compound, symmetry, system, experiment, functional, mean atomic volume [Å³/atom]
ilmenite nickel titanium oxide, R-3, at 4 GPa, NiTiO3 (R-3) at ambient pressure: volume 10.11 Å³/atom (diffraction), DFT-PBEsol, 9.6
SnHfO3, R3m, started as R3m, -, DFT (r2SCAN), 14.4
dihafnium silicide, I4/mcm, -, -, DFT-PBEsol, 18.2
IrRh3P4S4, R3, -, -, DFT-PBEsol, 14.8
CuNb3O8, P2_1/c, -, volume 11.67 Å³/atom (diffraction), r²SCAN+rVV10, 11.4
PbGe5SiC, Pmm2, -, -, HISS+SOC, 20.5
MnAlSn, P4/nmm, spins parallel, -, DFT-PBEsol, 16.8
ordered MoSe1.25Te0.75, P3m1, -, -, optB88-vdW, 23.3